HSE06@PBE run on ZrGe3Si2N8 (Pm) finished: calculated smallest valence-to-conduction band gap at the same k-point = 3.505 eV
PBE0 run on ScInO3 (R32), +2% biaxial strain in the (0001) plane, other dimensions held finished: calculated smallest valence-to-conduction band gap at the same k-point = 5.105 eV
PBE run on ZnSe finished: calculated smallest valence-to-conduction band gap at the same k-point = 1.355 eV [experiment: band gap 2.67 eV (300 K, direct)]
HSE06@PBE run on HfZrSn2S8 (P3m1), +1.6% biaxial strain in the (0001) plane, other dimensions held finished: calculated smallest valence-to-conduction band gap at the same k-point = 2.605 eV
GW (G0W0 from LDA) run on rock-salt CaS finished: calculated smallest valence-to-conduction band gap at the same k-point = 5.008 eV [experiment: smallest direct gap 5.34 eV (NaCl type, single crystal, 2 K, direct gap at X point)]
PBEsol run on γ-CuI (F-43m) finished: calculated smallest valence-to-conduction band gap at the same k-point = 1.178 eV [experiment: band gap 2.95 eV (sphalerite, 298 K, direct)]
GW (G0W0 from PBE) run on brucite MgH2O2, at 1.5 GPa finished: calculated smallest valence-to-conduction band gap at the same k-point = 7.759 eV
GW (G0W0 from PBE) run on CuAu-ordered Ga0.5Al0.5N (P-4m2), +2.4% biaxial strain in the (001) plane finished: calculated smallest valence-to-conduction band gap at the same k-point = 4.121 eV
HSE06@PBE run on vacancy-ordered double perovskite Cs2SnCl6, at 3 GPa finished: calculated smallest valence-to-conduction band gap at the same k-point = 3.682 eV [experiment: Cs2SnCl6 (Fm-3m) at ambient pressure: optical gap 4.66 eV (diffuse reflectance)]
PBEsol0 run on Ga6AlP2As5 (Cm) finished: calculated smallest valence-to-conduction band gap at the same k-point = 2.136 eV
LDA run on W2MoO9 (Cmmm) (remark: doubtful: the gap is so narrow that the bands may be crossed or inverted) finished: calculated smallest valence-to-conduction band gap at the same k-point = 0.904 eV
B3LYP run on wurtzite GaAs (P63mc) finished: calculated smallest valence-to-conduction band gap at the same k-point = 1.461 eV [experiment: GaAs (sphalerite, F-43m): band gap 1.42 eV (298 K)]
HSE06 run on ScAlN2 (P-4m2) finished: calculated smallest valence-to-conduction band gap at the same k-point = 4.262 eV
PBE run on Rb2SiF6 (Fm-3m), on the lattice of K2SiF6 finished: calculated smallest valence-to-conduction band gap at the same k-point = 7.562 eV
HSE06@PBE run on AlSb(110) surface, 4.4 Å film finished: calculated smallest valence-to-conduction band gap at the same k-point = 2.193 eV [experiment: bulk AlSb (F-43m): smallest direct gap 2.22 eV (300 K)]
LAK run on cuprite Cu2O(111) surface, 9.8 Å film finished: calculated smallest valence-to-conduction band gap at the same k-point = 0.789 eV [experiment: bulk Cu2O (Pn-3m): band gap 2.1 eV (298 K)]